First-principles data

Formula; Space group; Case; experiment; Functional; Remark; Result
BeB2S4; P42/m, #84; -; -; r²SCAN; -; volume per atom 24.0 Å3/atom
hexagonal close-packed platinum; -; -; Pt (fcc, Fm-3m): shear modulus = 64 GPa, Young's modulus = 172 GPa; PET-OMat-S (machine-learned potential); -; "VRH shear modulus G 29.17 GPa; isotropic Young's modulus in the Voigt–Reuss–Hill (VRH) scheme 84.21 GPa; elastic stiffness c11 285.2 GPa; elastic stiffness c12 237.8 GPa; elastic stiffness c13 212.8 GPa; elastic stiffness c33 329.0 GPa"
sodium hexafluoroniobate(V); R-3, #148; -; -; r²SCAN; -; "density ρ 2.87 g/cm³; energy relative to competing phases -61 meV per atom; E_coh 4.96 eV per atom"
LiCaP; Pnma, #62; -; -; r2SCANh; -; "theoretical Eg^dir 2.16 eV; density ρ 2.27 g/cm³; energy relative to competing phases -81 meV per atom"
Yb2BeSi2O7; P-421m, #113; -; -; r2SCAN, quasi-harmonic to first order; -; "αV/3 at 300 K (r2SCAN) 7.9 10⁻⁶/K; linear thermal expansivity α averaged from 300 K to 1000 K using the r2SCAN meta-GGA 9.4 10⁻⁶/K; Grüneisen γ (300 K, r²SCAN) 1.13; r2SCAN thermal pressure coefficient at 300 K 2.74 MPa/K"
GeSi2N4; Pm; -2.4% biaxial strain in the (100) plane, other dimensions held; -; GFN1-xTB (tight binding); -; "hole conductivity effective mass (directional harmonic mean) 2.033 mₑ; E(ε) − E(0) 17.82 meV per atom; direction-averaged in-plane stress σip (positive for tension) -10.58 GPa"
TlCoMn2O6; P-31m, #162; -; -; r²SCAN; -; volume per atom 13.8 Å3/atom
SnSi3O8; Immm, #71; -; -; PBEsol; -; formation energy -2.44 eV per atom
K2HfAs2O6; R-3m; -; -; r2SCANh; -; "theoretical Eg^dir 5.05 eV; theoretical SOC-corrected band gap 4.63 eV; density ρ 4.89 g/cm³"
YBC3; Pmm2; no spin; -; r2SCAN+rVV10; -; "density ρ 4.60 g/cm³; E_coh 6.88 eV per atom; Fermi-level density of states 0.201 per eV per atom"
InAlO3; R3m, #160; -; -; MACE-MPA-0 (machine-learned potential); without LO-TO splitting; ω_max(Γ) 620 cm⁻¹
fergusonite YNbO4; C2/c; (010) surface, 5.5 Å film; -; r2SCAN+D3(BJ)-ATM; -; surface energy per unit area 1.43 J m⁻²
W2RuCu; I4/mmm, #139; -; -; r²SCAN; -; bulk modulus B 285 GPa
Zr3S2; R32; -; -; r²SCAN; -; volume per atom 20.2 Å3/atom
TiVMoB7; P2/m, #10; -; -; r²SCAN; -; formation energy -0.64 eV per atom
Cu2Si9P5; Pmm2, #25; -; -; r²SCAN; -; volume per atom 18.7 Å3/atom
zinc-blende cadmium(II) selenide; F-43m, #216; -; CdSe (F-43m): electron mass = 0.119 m_e (film, doped, 10.5 nm, 4.2 K, cyclotron resonance); rSCAN; -; electron band mass 0.09 mₑ
KSnP; P63mc, #186; -; -; PBEsol; -; volume per atom 28.8 Å3/atom
wurtzite GaSb; P63mc; -; "GaSb (phase not stated): shear modulus = 34.2 GPa (isotropic average); GaSb (sphalerite, F-43m): Young's modulus = 76 GPa"; r²SCAN; -; "VRH shear modulus G 33.30 GPa; isotropic Young's modulus in the Voigt–Reuss–Hill (VRH) scheme 82.85 GPa; elastic stiffness c11 101.5 GPa; elastic stiffness c12 36.97 GPa; elastic stiffness c13 21.30 GPa"
In2AlAsTe3; Pm, #6; -; -; r2SCAN with spin-orbit coupling; -; "single-axis share of the spin texture at the conduction band minimum in r²SCAN 96 %; r²SCAN spin-splitting energy ΔE at the CBM 8 meV; r2SCAN share of the spin texture along one axis near the VBM 76 %; spin splitting at the top of the valence band with the r2SCAN meta-GGA 25 meV; r²SCAN conduction-band-edge Rashba constant 0.54 eV Å"
rock-salt NaCl; Fm-3m; at 4 GPa; NaCl (Fm-3m) at ambient pressure: band gap = 8.97 eV; HSE06; -; theoretical minimum direct band gap 7.136 eV
Ra3SnSe3S; R3m; -; -; r2SCAN+rVV10; -; theoretical Eg 1.68 eV
Co3O5; P-1, #2; -; -; r2SCAN+rVV10; -; volume per atom 8.6 Å3/atom
Lu2O2ICl; P4mm; -; -; r2SCAN+rVV10; -; "density ρ 7.62 g/cm³; energy relative to competing phases 44 meV per atom; E_coh 6.10 eV per atom"